Ti3Cu4 in I4/mmm | r2SCAN+D3(BJ)-ATM | density of states within about 0.2 eV of the Fermi level 0.399 states/eV per atom | spin polarisation near the Fermi level -5.53 % | largest spin moment on one atom 0.389 μB; vs measured: ordered moment = 0.17 μB (single crystal, for Ti, 5 K, single-crystal neutron diffraction)
hexagonal Ba₂Zn₂SiPb in P-6m2 | N12 | density of states within about 0.2 eV of the Fermi level 0.417 states/eV per atom
orthorhombic ZnY₂Si in Amm2 | PBEsol | density of states within about 0.2 eV of the Fermi level 0.966 states/eV per atom | mean Fermi velocity 2.297 10⁵ m/s | shear modulus (Hill average) 50.60 GPa | Young's modulus (Hill average) 124.9 GPa | Drude plasma energy (mean over directions) 2.797 eV | resistivity times mean free path, ρλ (mean over directions) 16.53 10⁻¹⁶ Ω m²
tetragonal YCaSe₂ in P4/mmm | HSE06 | density of states within about 0.2 eV of the Fermi level 0.242 states/eV per atom | mean Fermi velocity 9.779 10⁵ m/s
tetragonal LiAu₇ in I4/mmm | PBEsol | density of states within about 0.2 eV of the Fermi level 0.264 states/eV per atom | shear modulus (Hill average) 31.96 GPa | Young's modulus (Hill average) 89.54 GPa | elastic constant C11 178.6 GPa | elastic constant C12 139.2 GPa | elastic constant C13 135.0 GPa
trigonal ZrY₂P₃ in P-3m1 | r2SCAN | density of states within about 0.2 eV of the Fermi level 0.266 states/eV per atom
rhombohedral Ga₅PN₃Sb in R3m | r2SCAN | density of states within about 0.2 eV of the Fermi level 0.135 states/eV per atom
tetragonal Ga₅NiU in P4/mmm | PBEsol (remark: not the ground state) | density of states within about 0.2 eV of the Fermi level 0.982 states/eV per atom
Ti3Au2NiGaAl2 in Amm2, on the lattice of Ti3Rh2NiGaAl2 | HSE06 | density of states within about 0.2 eV of the Fermi level 0.430 states/eV per atom
tetragonal Mg₂CuPd in P4/mmm | HSE06 (remark: doubtful) | density of states within about 0.2 eV of the Fermi level 0.246 states/eV per atom | mean Fermi velocity 11.89 10⁵ m/s
tetragonal NiMnFe in I4mm | PBEsol (remark: doubtful) | density of states within about 0.2 eV of the Fermi level 1.217 states/eV per atom | mean Fermi velocity 2.622 10⁵ m/s | spin polarisation near the Fermi level -16.47 % | shear modulus (Hill average) 129.1 GPa | Young's modulus (Hill average) 323.8 GPa | elastic constant C11 466.2 GPa; vs measured: NiMnFe (alloy, Fm-3m): shear modulus = 76.1 GPa (293 K)
tetragonal Ni₂RuMo in I-4m2 | WC | density of states within about 0.2 eV of the Fermi level 1.010 states/eV per atom | mean Fermi velocity 2.655 10⁵ m/s